SrCu2O2 [I41/amd] / r²SCAN / theoretical least direct gap 2.12 eV [measured: band gap 3.34 eV (polycrystal, spectroscopic ellipsometry)]